Simulation summary

At the r²SCAN level, YNbO$_4$ [I4$_1$/amd] (+3% shear strain between [100] and [001]) shows a static k value of 12.6.

According to r²SCAN, TlV$_3$O$_6$(SeO$_3$)$_2$ [P6$_3$] has a static k value of 14.4.

At the GGA-PBEsol level, K$_2$SrCd$_2$S$_4$ [C2/m] shows a static k value of 11.4.

According to r2SCANh, NdWBO6 [P21] has a static k value of 12.6.

According to GGA-PBE, Ba2ZnWO6 [Fm-3m] has a static k value of 42.1. Experiment gives it a static permittivity of 29.1 (ceramic, at 6.8 GHz, sintered at 1330 C).

According to r²SCAN, GeO$_2$ [Pna2$_1$] (+1% uniaxial strain along [100], other dimensions held) has a static k value of 5.1. Measurements on unstrained GeO2 (P42/mnm) find a static permittivity of 14.5 (single crystal, in the basal plane, infrared reflectance).

At the r2SCAN and r2SCAN+rVV10 level, Au$_3$InTiTe$_4$ [P$\bar{4}$3m] shows a static k value of 15.4.

At the r²SCAN level, cubic BaZrO$_3$ [Pm$\bar{3}$m] shows a static k value of 52.7. In the lab, BaZrO3 (Pm-3m) shows a static permittivity of 43 (perovskite, 298 K).

At the PBEsol+U level, NiRhTeO$_6$ [P4$_2$nm] shows a static k value of 18.4.

At the GGA-PBEsol level, MgZn$_5$Ge$_3$O$_{12}$ [P1] shows a static k value of 8.2.

At the PBEsol+U+D4 level, Ba$_2$SrUO$_6$ [R$\bar{3}$] shows a static k value of 22.9.

According to r²SCAN, SrYCuSe$_2$S [Cmcm] has a static k value of 14.6.

According to r2SCAN+D3, YInO3 [P63cm] has a static k value of 12.4. In experiments on it, the static permittivity is 10 (295 K, impedance spectroscopy).

At the r²SCAN level, Na$_2$BeGeO$_4$ [P2$_1$/c] shows a static k value of 7.0.

According to r2SCAN and r2SCAN+rVV10, As$_2$Se$_2$S [C2/m] has a static k value of 74.0.

At the r2SCAN and r2SCAN+rVV10 level, orthorhombic CsCaI3 [Pnma] shows a static k value of 6.8.

At the r²SCAN level, Na$_2$Li(NH$_2$)$_3$ [P4$_2$/m] shows a static k value of 15.6.

At the r2SCAN and HSE06 level, ScRuSbO$_6$ [P4$_2$nm] shows a static k value of 17.8.

At the r²SCAN level, ordered Cd$_{0.8}$Zn$_{0.2}$S [R3m] shows a static k value of 9.2.

At the r²SCAN level, monoclinic Sr₂CdWO₆ shows a static k value of 22.1.

According to r²SCAN, Na$_3$GaS$_3$ [P2$_1$/c] has a static k value of 9.7.

According to r²SCAN, ordered RuSb$_{0.5}$As$_{1.5}$ [Pm] has a static k value of 34.0.

According to r²SCAN, B4P3As [R3m] has a static k value of 9.0.

According to r2SCAN and r2SCAN+rVV10, InSbS [Cm] has a static k value of 16.3.

At the r²SCAN level, Zn$_6$SnO$_8$ [Fm$\bar{3}$m] shows a static k value of 20.5.

According to GGA-PBEsol, LaBiO$_2$S [I4mm] has a static k value of 35.9.

At the r2SCAN and r2SCAN+rVV10 level, Tl$_3$PbBr$_5$ [P2$_1$2$_1$2$_1$] shows a static k value of 23.8.

According to PBEsol+U, MgMo$_2$O$_4$ [Fd$\bar{3}$m] has a static k value of 8.9.

At the r²SCAN level, La$_3$YSc$_4$O$_{12}$ [Pm] shows a static k value of 28.6.

According to GGA-PBEsol, Rb$_2$LiScF$_6$ [Fm$\bar{3}$m] (on the lattice of Rb2LiGaF6) has a static k value of 8.2.

According to r²SCAN, K$_3$ClBr$_2$ [P$\bar{3}$m1] (at 1 GPa) has a static k value of 4.4.

At the r²SCAN level, MgCd2S3 [Cmc21] shows a static k value of 7.9.